Computed values

Calculations on Sc$_{3}$Ni$_{5}$Cu$_{7}$Cd$_{3}$ in P6$_{3}$mc (temperature: 300) with PET-MAD, anharmonic (SCPH), at 300 K, on a structure that the potential relaxed and DFT didn't yield a MLIP-based SCPH volume V at T = 300 K of 13.93 Å³ per atom and a lattice vibrational entropy at T = 300 K (SCPH, ML force field) of 594 J/(mol K).

Calculations on YGa$_{3}$B$_{4}$O$_{12}$ in R32 (temperature: 300) with PET-MAD, anharmonic (SCPH), at 300 K, on a structure that the potential relaxed and DFT didn't yield a MLIP-based SCPH volume V at T = 300 K of 9.67 Å³ per atom and a lattice vibrational entropy at T = 300 K (SCPH, ML force field) of 284 J/(mol K).

With PET-MAD, anharmonic (SCPH), at 300 K, on a structure that the potential relaxed and DFT didn't, we obtain for SrCu$_{2}$O$_{2}$ in I4$_{1}$/amd (temperature: 300) a MLIP-based SCPH volume V at T = 300 K of 14.80 Å³ per atom and a lattice vibrational entropy at T = 300 K (SCPH, ML force field) of 149.0 J/(mol K).

With PET-OMAD, anharmonic (SCPH), at 300 K, on a structure that the potential relaxed and DFT didn't, we obtain for Cu$_{4}$HfTe$_{4}$ in I$\bar{4}$2m (temperature: 300) a MLIP-based SCPH volume V at T = 300 K of 24.27 Å³ per atom and a lattice vibrational entropy at T = 300 K (SCPH, ML force field) of 370.8 J/(mol K).

Calculations on TiTa$_{4}$B$_{10}$ in P6/mmm (temperature: 300) with PET-MAD, anharmonic (SCPH), at 300 K, on a structure that the potential relaxed and DFT didn't yield a MLIP-based SCPH volume V at T = 300 K of 9.10 Å³ per atom and a lattice vibrational entropy at T = 300 K (SCPH, ML force field) of 214 J/(mol K).

With PET-OMAD, anharmonic (SCPH), at 300 K, on a structure that the potential relaxed and DFT didn't, we obtain for Mg2CdCl6 in P42/mnm (temperature: 300) a MLIP-based SCPH volume V at T = 300 K of 23.02 Å³ per atom and a lattice vibrational entropy at T = 300 K (SCPH, ML force field) of 309.6 J/(mol K).

With PET-OMAD, anharmonic (SCPH), at 300 K, on a structure that the potential relaxed and DFT didn't, we obtain for Y$_{3}$CuO$_{6}$ in P$\bar{1}$ (temperature: 300) a MLIP-based SCPH volume V at T = 300 K of 12.79 Å³ per atom and a lattice vibrational entropy at T = 300 K (SCPH, ML force field) of 201 J/(mol K).

Calculations on wolframite InTaO$_{4}$ in P2/c (temperature: 300) with PET-OMAD, anharmonic (SCPH), at 300 K, on a structure that the potential relaxed and DFT didn't yield a MLIP-based SCPH volume V at T = 300 K of 12.17 Å³ per atom and a lattice vibrational entropy at T = 300 K (SCPH, ML force field) of 118.8 J/(mol K). Experimentally, it has a volume of 11.98 Å³/atom (diffraction).